Simulation summary

Crystal	Space group	Case	Theory	Volume [Å^3/atom]	measured
Hf2CS MAX phase	P63/mmc	-	r2SCAN+rVV10	14.7	-
Hf4Zr2MnZn5	Cm	-	r2SCAN	17.5	-
C14H8AuAs6O2	P-1	under 3 GPa	rVV10	12.6	-
Ca2CoO4	Immm	-	r2SCAN+U	11.4	-
SnHf2S3Se3	P3m1	+3% equibiaxial strain in (0001)	r2SCAN+D3(BJ)	25.0	-
rocksalt ScN	-	-	r2SCAN+rVV10	11.3	volume 11.39 Å³/atom (diffraction)
VSeS	Imma	-	r2SCAN	19.4	-
NaB3O5	P21/c	-	vdW-DF2	11.5	volume 11.12 Å³/atom (diffraction)
Ge4SSe2Te	R3m	-	PBE0	23.9	-
Ti6W7S26	Cm	no spin	r2SCAN+rVV10	18.7	-
AlGaNi14	P4/mmm	-	r2SCAN	10.8	-
tetragonal tungsten bronze Nb5Sr3O15	-	-	r2SCAN	13.3	-
Cu2NiSc	R-3m	-	r2SCAN	13.7	-
Sn3CdTe4	R-3m	-	PET-OMAD-S (machine-learned potential)	29.9	-
C11H19ClNNbOSi	P-1	-	r2SCAN+rVV10	9.9	-
FeNiAs	Pm	-	r2SCAN	12.9	-
Sb4S3	R-3m	+1% biaxial strain in the (0001) plane	BEEF-vdW	28.1	-
Ga4Ir5La2	Fmmm	-	r2SCAN	18.8	-
Ti2Li2O5	C2/m	-	r2SCAN	12.6	-
AlSbO3	R-3	-	r2SCAN+rVV10	13.9	-
Na3In2Sn	P21/m	-	r2SCAN	26.3	-
InVO4	Cmcm	-	HSE06+D3	13.2	volume 13.53 Å³/atom (diffraction)
AlLuCO	P63mc	-	PET-MAD-S 1.6 (machine-learned potential)	12.6	-
Ag2P2O7	C2/c	-	r2SCAN	13.5	-
SnPd2Ca	R-3m	uniaxial strain ε = +3% along [1-100]	r2SCAN	21.5	-
AlBeCdAgS4	Pc	-	r2SCAN+rVV10	19.9	-
Al3NiAg2	P3m1	-	r2SCAN	15.2	-
MoCrCsF6	C2/c	-	r2SCAN+U	19.8	-
Mo5Nb2Ta	I4/mmm	-	MS0	16.3	-
Au3Ge	I4/mmm	-	r2SCAN	17.7	-
Ga2Al3P3Bi2	Imm2	-	mBEEF	24.4	-
Al3CoTa2	R-3m	-	r2SCAN	14.6	-